{"compound": "Hf2OsPdSb2", "space_group": "P-4m2", "system": "temperature: 300", "method": "PET-OMAD, anharmonic (SCPH), at 300 K, on a structure that the potential relaxed and DFT didn't", "volume at 300 K from SCPH with a machine-learned potential [A^3/atom]": 20.86, "lattice vibrational entropy at T = 300 K (SCPH, ML force field) [J/(mol K)]": 222.6}
{"compound": "Ru2Pt", "space_group": "P-3m1", "method": "PBEsol", "minimum optical phonon frequency ω_min at the Γ point (imaginary modes negative) [cm⁻¹]": 83.56, "mean coefficient of linear thermal expansion at T = 300 K [ppm/°C]": 6.888, "linear thermal expansion coefficient perpendicular to the c axis at 300 K [ppm/°C]": 7.582, "c-axis coefficient of thermal expansion (CTE) at 300 K [ppm/°C]": 5.497, "mean Gruneisen parameter ⟨γ⟩ (300 K)": 2.253, "constant-pressure heat capacity at 300 K [J/(mol K)]": 73.83}
{"compound": "F7GeLiMn", "space_group": "No. 5", "method": "a learned potential, harmonic, at constant volume, on a structure that the potential relaxed and DFT didn't", "MLIP harmonic CV(298 K) [J/(mol K)]": 199}
{"compound": "L21 AlCu2Zr", "method": "PBEsol", "minimum optical phonon frequency ω_min at the Γ point (imaginary modes negative) [cm⁻¹]": 134.6, "mean coefficient of linear thermal expansion at T = 300 K [ppm/°C]": 11.10, "mean Gruneisen parameter ⟨γ⟩ (300 K)": 1.763, "constant-pressure heat capacity at 300 K [J/(mol K)]": 95.92, "entropy at 298.15 K [J/(mol K)]": 133.20}
{"compound": "ordered ScIn0.5Al0.5", "space_group": "No. 225", "method": "PET-OMat, harmonic, on a structure that the potential relaxed and DFT didn't", "MLIP ratio of the top to the bottom of the first phonon gap (1 if gapless)": 1.06, "EZP (ML potential) [meV per atom]": 31.0, "vibrational entropy at 298 K from a machine-learning potential [J/(mol K)]": 69.0}
{"compound": "intermetallic Mg5Cd", "space_group": "No. 189", "method": "PET-OMAD-S (machine-learned potential)", "mean coefficient of linear thermal expansion at T = 300 K [ppm/°C]": 26.18, "mean Gruneisen parameter ⟨γ⟩ (300 K)": 1.686, "constant-pressure heat capacity at 300 K [J/(mol K)]": 147.24, "entropy at 298.15 K [J/(mol K)]": 206.34}
{"compound": "samarium niobium oxide (SmNbO4)", "space_group": "No. 141", "method": "a learned potential, quasi-harmonic to first order, at constant pressure, on a structure that the potential relaxed and DFT didn't", "constant-pressure heat capacity at 300 K from a machine-learning potential [J/(mol K)]": 117.0}
{"compound": "IrO2", "space_group": "P42/mnm", "system": "at 12 GPa", "experiment": "IrO2 (P42/mnm) at ambient pressure: linear thermal expansion coefficient 1.7 10⁻⁶/K (along c, 300 K), heat capacity 57.37 J/(mol K) (298 K); IrO2 (tetragonal, P42/mnm) at ambient pressure: standard entropy 51 J/(mol K) (298 K)", "method": "PET-OMAD-S (machine-learned potential)", "minimum optical phonon frequency ω_min at the Γ point (imaginary modes negative) [cm⁻¹]": 132.0, "mean coefficient of linear thermal expansion at T = 300 K [ppm/°C]": 1.555, "mean Gruneisen parameter ⟨γ⟩ (300 K)": 0.565, "constant-pressure heat capacity at 300 K [J/(mol K)]": 50.16, "entropy at 298.15 K [J/(mol K)]": 48.24}
{"compound": "O7P4S", "space_group": "No. 26", "method": "a learned potential, harmonic, at constant volume, on a structure that the potential relaxed and DFT didn't", "MLIP harmonic CV(298 K) [J/(mol K)]": 191}
{"compound": "Ti2CH", "space_group": "No. 166", "method": "PBEsol, quasi-harmonic to first order, at constant pressure", "heat capacity at constant pressure at 300 K by PBEsol [J/(mol K)]": 60.4}
{"compound": "bcc W", "experiment": "linear thermal expansion coefficient 4.59 10⁻⁶/K (bcc), Grüneisen parameter 1.54 (293 K), heat capacity 23.9 J/(mol K) (bcc, 273 K), standard entropy 33 J/(mol K) (cubic)", "method": "PBEsol", "mean coefficient of linear thermal expansion at T = 300 K [ppm/°C]": 4.431, "mean Gruneisen parameter ⟨γ⟩ (300 K)": 1.706, "constant-pressure heat capacity at 300 K [J/(mol K)]": 24.17, "entropy at 298.15 K [J/(mol K)]": 32.98}
{"compound": "iridium beryllium silicide (Ir2BeSi)", "space_group": "No. 225", "method": "PBEsol, harmonic", "ratio of upper to lower edge frequency of the lowest phonon band gap (PBEsol, 1 if no gap)": 1.48, "PBEsol zero-point energy [meV per atom]": 45.5, "vibrational entropy at 298 K (PBEsol) [J/(mol K)]": 105.6}
{"compound": "tetragonal H2Zr", "system": "at 5 GPa", "experiment": "H2Zr (I4/mmm) at ambient pressure: linear thermal expansion coefficient 9.3 10⁻⁶/K (polycrystal, 297 to 573 K, X-ray diffraction), heat capacity 30.96 J/(mol K) (298 K), standard entropy 35 J/(mol K) (single crystal, 298 K)", "method": "PBEsol", "minimum optical phonon frequency ω_min at the Γ point (imaginary modes negative) [cm⁻¹]": 1124, "mean coefficient of linear thermal expansion at T = 300 K [ppm/°C]": 4.554, "mean Gruneisen parameter ⟨γ⟩ (300 K)": 1.167, "constant-pressure heat capacity at 300 K [J/(mol K)]": 28.743, "entropy at 298.15 K [J/(mol K)]": 32.82}
{"compound": "ZrPdSb", "space_group": "P63mc", "system": "element: Sb", "method": "PBEsol, harmonic, at constant volume", "constant-volume heat capacity at 298 K (PBEsol, harmonic approximation) [J/(mol K)]": 72.3}
{"compound": "NbMo2", "space_group": "I4/mmm", "method": "PET-OMAD-S (machine-learned potential)", "minimum optical phonon frequency ω_min at the Γ point (imaginary modes negative) [cm⁻¹]": 185.5, "mean coefficient of linear thermal expansion at T = 300 K [ppm/°C]": 5.351, "linear thermal expansion coefficient perpendicular to the c axis at 300 K [ppm/°C]": 5.269, "c-axis coefficient of thermal expansion (CTE) at 300 K [ppm/°C]": 5.516, "mean Gruneisen parameter ⟨γ⟩ (300 K)": 1.489, "constant-pressure heat capacity at 300 K [J/(mol K)]": 70.14}
{"compound": "CaNbN2", "space_group": "R-3m", "method": "PET-OMAD, quasi-harmonic to first order, at constant pressure (on a structure that the potential relaxed and DFT didn't)", "constant-pressure heat capacity at 300 K from a machine-learning potential [J/(mol K)]": 80.0}